lead(II) oxide (space group No. 129), sheet, 3L by HSE06@PBE → E_vac − E_CBM 2.4 eV
Ti2B2C (space group No. 166) by DFT (PBE) → formation enthalpy -1.0 eV/atom
BaCdS2 (space group No. 122) by HSEsol → total magnetic moment per atom 0.0 μB per atom
GeBiSbTe4 (space group No. 160), sheet, layer count 1 by DFT-LDA → cleavage energy 0.3 J m⁻²
CrB-type calcium monosilicide by DFT (PBE) → density of states within about 0.2 eV of the Fermi energy 0.457 states/eV per atom
Cr2TiAsO8 (space group No. 44) by r2SCAN meta-GGA → total magnetic moment per atom 0.0 μB per atom
CsVS2 (space group No. 71), non-spin-polarized by r2SCAN+rVV10 → formation enthalpy -1.3 eV/atom
Ca2RuH4 (space group No. 63) by r2SCANh → computed minimum vertical gap between the valence and conduction bands 1.34 eV, theoretical density 3.36 g/cm3, energy relative to competing phases 42 meV/atom
ordered Ba0.5Sr1.5Pt (space group No. 160) by phonons alone in PBEsol, at 300 K → electron mean free path λ (300 K) 16.4 nm
B2 HfRu (space group No. 221) by DFT (PBEsol) → volume 17 Å^3/atom; vs lab value: volume = 16.77 Å³/atom (diffraction)
KNa2CuO2 (space group No. 107) by r2SCAN meta-GGA → volume 17 Å^3/atom
LaScInN3 (space group No. 107) by DFT (PBEsol) → volume 14 Å^3/atom
CuVSe3 (space group Pnma) by r2SCAN+D4 (remark: the magnetic order is undecided) → highest magnetic moment on any atom 0.31 μB, magnetization 0.00 T, abs((N_↑ − N_↓)/(N_↑ + N_↓)) at EF 0.0 %, min(E_non-FM) − EFM -1 meV per magnetic atom
ZrPt3 (space group P63/mmc) by DFT (PBEsol) → formation enthalpy -1.0 eV/atom
SrMg2N2 (space group P-3m1) by r2SCAN+rVV10 → formation enthalpy -0.9 eV/atom
Ti2Nb8Cu (space group No. 139) by r2SCAN with the coupling to phonons → r2SCAN Sommerfeld coefficient 72.09 mJ/(mol K²)
w-BN (space group P63mc), at 6 GPa by PBE0 → computed VBM–CBM gap 7.3 eV; vs lab value: BN (phase not stated) at ambient pressure: band gap = 6.4 eV (300 K, indirect)
BaPd2Si (space group No. 62) by r2SCAN meta-GGA → volume 23 Å^3/atom
Rb2AuBi (space group No. 63), temperature: 600, doping: 19 by r2SCAN's bands with HSE06's correction to the gap (without spin-orbit coupling) → computed band gap of the band structure used (negative for band overlap) 1.49 eV
ordered Sn0.5Ge0.5S (space group No. 11), sheet, 2L by rev-vdW-DF2 (remark: doubtful) → cleavage energy 0.5 J m⁻²
hexagonal lanthanum oxysulfide (space group No. 164), biaxial ε∥ = +1.5%, (0001) plane by DFT (PBEsol) → out-of-plane strain normal to (0001) -1.314 %
BaCu2O4 (space group No. 69), start: r²SCAN by G0W0 from r2SCAN → minimum direct band gap Eg (G0W0 on r2SCAN) 2.99 eV, difference between the direct and fundamental band gaps (G0W0 from r2SCAN) 0.37 eV
Ti2PtAl (space group No. 156) by PET-MAD-S 1.6 (machine-learned potential) (remark: without LO-TO splitting) → highest-frequency Γ mode without LO–TO splitting 328 cm⁻¹
ThCoGe (space group No. 62) by r2SCAN meta-GGA → highest magnetic moment on any atom 1.20 μB, magnetization 0.19 T, abs((N_↑ − N_↓)/(N_↑ + N_↓)) at EF 19 %, min(E_non-FM) − EFM 8 meV per magnetic atom